With DFT-r2SCAN, we obtain for LiYOTe in P4/nmm an EFG tensor eigenvalue Vzz for O of -0.05 ×10²¹ V/m², an asymmetry parameter of the electric field gradient at O of 0.00, an O NQCC (absolute value) of 0.031 MHz, a highest ν_NQR(O) of 0.009 MHz, an EFG tensor eigenvalue Vzz for Te of 3.62 ×10²¹ V/m² and an asymmetry parameter of the electric field gradient at Te of 0.00. With rVV10, we obtain for SnVS4 in P2/m a volume per atom of 20.9 Å³/atom. Calculations on tetragonal Ru2Si3 with DFT-r2SCAN yield an E_f of -0.60 eV per atom. When NiMn (P4/mmm) is measured, the volume is 11.89 Å³/atom (diffraction). With DFT (LDA), we obtain for NiMn in R-3m a volume per atom of 10.0 Å³/atom. Calculations on RbNa2SbSeS3 in Cm with PET-OMAD-S+D3(BJ) (machine-learned potential) yield a lowest q = 0 optical phonon frequency ν_opt (minus sign if imaginary) of 53.59 cm-1. With DFT-r2SCAN, we obtain for TiTa5C3N in P1 a volume per atom of 12.5 Å³/atom. With DFT-HSE06, we obtain for the (110) surface of LaInPo2 in Amm2 (9.7 Å film) a calculated VBM–CBM gap of 0.61 eV. With Boltzmann equation in r2SCAN+rVV10, we obtain for SbAs3Se6 in P-1 (temperature: 300) an isotropically averaged lattice contribution to the thermal conductivity at 300 K (vdW-corrected r2SCAN) of 1.66 W/m·K, a smallest principal value of the lattice thermal conductivity tensor at 300 K from the Boltzmann transport equation with r²SCAN of 0.67 W/m·K, a ratio of maximum to minimum directional lattice thermal conductivity at 300 K from the Boltzmann transport equation with the r2SCAN functional of 4.05, a r2SCAN BTE mode-averaged phonon linewidth normalized by frequency at 300 K of 1.26 % and a ratio of coherence conductivity κc to total lattice thermal conductivity κL at 300 K (BTE with the r2SCAN functional) of 5.46 %. Calculations on LaY3O6 in C2 with DFT-r2SCAN yield a longitudinal piezoelectric e constant maximised over direction of 0.21 C/m2, a maximum longitudinal piezoelectric coefficient d33* of 1.1 pC/N, a maximum shear piezoelectric response d_shear of 1.9 pC/N, a magnitude of the hydrostatic piezoelectric coefficient dh of 0.9 pC/N, a maximum longitudinal piezoelectric voltage coefficient of 9.1 mV m/N and a maximum thickness-mode electromechanical coupling coefficient k_t² of 0.2 %. With DFT-r2SCAN, we obtain for Ti4RhIr in C2/m a reflectance at 450 nm of 56 %, a reflectance at 550 nm of 62 %, a reflectance at 633 nm of 59 % and a reflectance at 650 nm of 58 %. With DFT-r2SCAN, we obtain for Ca2FeN2 in C2/m a B0 of 80 GPa. With MACE-MPA-0 (machine-learned potential), we obtain for In3BSb4 in Amm2 (remark: without LO-TO splitting) a top zone-centre optical mode of 404 cm-1.